{"compound": "Rb3PuO4(OH)2·H2O", "space_group": "P21/c", "method": "r²SCAN", "magnetic moment per atom [μB per atom]": 0.07}
{"compound": "MoFe3", "space_group": "P4/mmm", "method": "r²SCAN", "Mo 4d partial density of states at the Fermi level per eV per Mo atom": 0.71, "Fe 3d partial density of states at the Fermi level per eV per Fe atom": 0.39}
{"compound": "Sr₂CsCl₅", "space_group": "Immm", "method": "r2SCAN+rVV10", "modulus of elasticity in shear [GPa]": 12.8, "Young's modulus (Y) [GPa]": 33.1, "transverse contraction ratio": 0.29, "density ρ [g/cm3]": 3.29, "incompressibility K [GPa]": 25.8, "Ranganathan–Ostoja-Starzewski anisotropy index": 0.42}
{"compound": "Th₂AcLiN₄", "space_group": "Cmcm", "method": "r2SCAN shifted to the HSE06 gap with spin–orbit coupling", "index of refraction for a-polarized light (589 nm)": 2.93, "refractive index at 589 nm for light polarized along b": 2.89, "refractive index at 589 nm for light polarized along c": 2.69}
{"compound": "BiSbTe3", "space_group": "P2/m", "method": "Boltzmann equation in r2SCAN+rVV10", "remark": "relaxed again to a volume 9% larger than its try's", "r2SCAN BTE coherent share of κ_lat at room temperature [%]": 10.39, "highest-to-lowest directional ratio of lattice thermal conductivity κl at room temperature obtained by solving the BTE with r2SCAN force constants": 3.56, "lowest directional κL at room temperature (r2SCAN+vdW) [W/m-K]": 0.525, "average frequency-normalised phonon broadening at room temperature from r2SCAN including dispersion interactions [%]": 2.9, "mean κ_lat at room temperature obtained by solving the phonon Boltzmann equation with r2SCAN force constants [W/m-K]": 1.39, "observed": "BiSbTe3 (R-3m): thermal conductivity = 1 W/(m K) (lattice part, p-type)"}
{"compound": "Th₂N₂Se", "space_group": "P3̄m1", "system": "+2% uniaxial strain along [1-100], other dimensions held", "method": "PET-OMat-S (machine-learned potential)", "strain-induced change in total energy [meV atom⁻¹]": 4.810, "stress along the uniaxial loading direction (positive for tension) [GPa]": 3.723}
{"compound": "ZnWN2", "space_group": "P63mc", "method": "HSE06 with spin–orbit coupling", "300 K conductivity-to-relaxation-time ratio (undoped) [×10¹⁸ per Ω m s]": 0.0021, "600 K conductivity-to-relaxation-time ratio (undoped) [×10¹⁸ per Ω m s]": 0.18, "900 K conductivity-to-relaxation-time ratio (undoped) [×10¹⁸ per Ω m s]": 1.0}
{"compound": "PbCd₅O₁₀B₂", "space_group": "Pnma", "method": "r²SCAN", "modulus of elasticity in shear [GPa]": 40, "Young's modulus (Y) [GPa]": 109}
{"compound": "Rb2CdTiS4", "space_group": "Pmmn", "method": "HSE", "theoretical direct band gap [eV]": 2.88, "theoretical band gap including spin-orbit coupling [eV]": 2.81}
{"compound": "Al₈Ta", "space_group": "I4/mmm", "method": "SevenNet-0 (machine-learned potential)", "formation enthalpy [eV per atom]": -0.15}
{"compound": "Tl₂RaGePo₄", "space_group": "P4̄2₁c", "method": "r²SCAN", "cell volume per atom [Å3/atom]": 38.7}
{"compound": "MgGa6Al", "space_group": "P4/mmm", "method": "rSCAN", "formation enthalpy [eV per atom]": 0.04}
{"compound": "Au₄Ag₂MgLa", "space_group": "R3̄m", "method": "r²SCAN", "EFG Vzz (La) [×10²¹ V/m²]": -1.84, "La quadrupolar asymmetry parameter ηQ": 0.00, "La quadrupolar coupling constant CQ (absolute value) [MHz]": 9.18, "highest ν_NQR(La) [MHz]": 1.97, "EFG Vzz (Mg) [×10²¹ V/m²]": -0.19, "Mg quadrupolar asymmetry parameter ηQ": 0.00}
{"compound": "Ce₃N₂Te₂", "space_group": "C2/m", "method": "r²SCAN", "net spin magnetisation including spin-orbit coupling [μB per formula unit]": 1.97}
{"compound": "MgInAlS4", "space_group": "I-4", "method": "r2SCAN shifted to the HSE06 gap", "refractive index perpendicular to the c axis at 589 nm": 2.21, "refractive index at 589 nm for light polarized along c": 2.22}
{"compound": "C₂₄H₄₂As₂Cl₂Pt", "space_group": "P1̄", "method": "r2SCAN+rVV10", "C44 [GPa]": 4.6, "C55 [GPa]": 5.6, "C66 [GPa]": 6.8, "C14 [GPa]": 0.9, "C15 [GPa]": -1.1, "C16 [GPa]": 0.6}
{"compound": "BiHf", "space_group": "Pmmn", "method": "r2SCAN+rVV10", "formation enthalpy [eV per atom]": -0.26}
{"compound": "BaH₂SiP₄O₁₄", "space_group": "P1̄", "system": "holes", "method": "HSE06 with spin–orbit coupling", "remark": "The holes are so heavy that they may hop rather than move in bands, which the calculation assumes", "maximum PF/τ at room temperature [×10¹⁰ W/(m K² s)]": 9.6, "maximum PF/τ at 900 K [×10¹⁰ W/(m K² s)]": 10}
{"compound": "Mg2InSbN4", "space_group": "Pmn21", "system": "N vacancy, site 4b at 0.24 0.83 0.12", "method": "r2SCAN with HSE06 band edges", "remark": "further charges may be stable", "E(+/0) - E_VBM [eV]": 2.21, "E_CBM - E(+/0) [eV]": 0.03}
{"compound": "kesterite Ag2ZnGeS4", "space_group": "I-4", "system": "Ge on Zn's site, in the growth that favours it most", "method": "r2SCAN with HSE06 band edges", "remark": "further charges may be stable", "defect formation energy at mid-gap [eV]": 0.93}
{"compound": "diruthenium trisilicide", "space_group": "Pbcn", "system": "Al substitutional on Si, site 8d at 0.18 0.06 0.59", "method": "HSE", "E(0/-) - E_VBM [eV]": 0.00, "E_CBM - E(0/-) [eV]": 1.09}
{"compound": "Mg6HfO8", "space_group": "Fm-3m", "method": "r²SCAN", "C11 [GPa]": 233, "C12 [GPa]": 90.3, "C44 [GPa]": 125}
{"compound": "Bi₂AgPt", "space_group": "P3̄m1", "method": "mBEEF", "cell volume per atom [Å3/atom]": 24.0}
{"compound": "RbSeBr₃", "space_group": "P1", "method": "r2SCAN with spin–orbit coupling", "r2SCAN band gap with spin-orbit coupling [eV]": 1.92}
{"compound": "YNbSi", "space_group": "P4/nmm", "system": "(001) surface, 15.4 Å film", "method": "r2SCAN+SOC", "surface formation energy [J/m2]": 0.88}
{"compound": "osmium diselenide", "space_group": "C2/m", "method": "r2SCAN+rVV10", "conduction-band effective mass [m_0]": 1.10}
{"compound": "TiSeF₈", "space_group": "Immm", "method": "r2SCAN+rVV10", "formation enthalpy [eV per atom]": -2.51}
{"compound": "Sn₂Te₃", "space_group": "R3̄m", "method": "Boltzmann equation in r2SCAN+rVV10", "remark": "without scattering by electrons; metallic, and in good metals electrons carry most of the heat; the lattice part leaves out scattering by electrons, so may be too high", "κ_lat anisotropy (most conductive over least conductive direction) at room temperature in r2SCAN with a dispersion correction": 3.42, "minimum over directions of the lattice thermal conductivity κl at room temperature from r2SCAN Boltzmann transport [W/m-K]": 0.63, "mean κ_lat at room temperature obtained by solving the phonon Boltzmann equation with r2SCAN force constants [W/m-K]": 1.64}
{"compound": "dicobalt silicide", "space_group": "P6₃/mmc", "method": "SevenNet-l3i5 (machine-learned potential)", "cell volume per atom [Å3/atom]": 10.8, "observed": "Co2Si (Pnma): volume = 10.89 Å³/atom (diffraction)"}
{"compound": "C10H8I2N2Zn", "space_group": "C2/c", "method": "r2SCAN+rVV10", "electron effective mass in a direction tilted 7 degrees from the a axis [m_0]": 2.0, "electron effective mass along the b axis [m_0]": 6.8, "electron mass 7° off the ab-plane normal [m_0]": 25}
{"compound": "InMgYS₄", "space_group": "Imma", "method": "r²SCAN", "conduction-band effective mass [m_0]": 0.23}
{"compound": "ZnPt₈Pd₂", "space_group": "C2/m", "method": "r²SCAN", "remark": "metallic, and in good metals electrons carry most of the heat", "B/G ratio": 3.58, "compressional wave velocity [km s⁻¹]": 4.24, "shear wave velocity [km s⁻¹]": 1.91, "mean sound velocity vm [km s⁻¹]": 2.16, "Debye temperature TD [K]": 260, "theoretical minimum κL [W/m-K]": 0.74}